Computed values

Formula; Space group; Case; Functional; Remark; Calculated Eg [eV]; measured
CsMgCl₃ (cesium magnesium chloride); #221; on the lattice of CsCdCl3; PBEsol; -; 3.65; unstrained CsMgCl3 (P63/mmc): band gap 8.5 eV
ordered AlAs₀.₂₅Sb₀.₇₅; #115; -; PBEsol; -; 0.83; -
BaBi₂O₄; #12; -; HSE06; -; 2.60; -
CdPb₄SSe₄; #119; -; TASK; -; 1.74; -
Hf₃Si₅C₈; #156; on the lattice of Ti3Si5C8; HSE06; -; 1.21; -
Cs₂PuI₂Cl₄; #139; -; HSE06; -; 1.97; -
Al₂(SeO₄)₃ (aluminum selenate); #148; -; evGW0; -; 7.73; -
SrZnV(PO₄)₂; #2; -; r2SCAN+U; -; 2.31; -
Cs₈PdI₆; #123; -; HSE06; -; 1.17; -
MgNi₂F₆; #162; -; HSE06; -; 6.40; -
CuMnGaSe3; Cc; -; HSE06; -; 1.69; -
ordered Cd₀.₂₅Hg₀.₂₅Zn₀.₅Te₀.₅Se₀.₅; #3; -; PBEsol; -; 0.21; -
RhSbS; #31; +1.5% uniaxial strain along [100], other dimensions held; rSCAN; doubtful: the gap is so narrow that the bands may be crossed or inverted; 0.11; -
LaTiSbO₆; #10; -; DD-r2SCANH with spin-orbit coupling; -; 5.06; -
Hf2MoCN2; Imm2; -; HSE06; -; 0.00; -
Al3BP4; P-4m2; on the lattice of Ga3BP4; DD-RSH-CAM; -; 1.81; -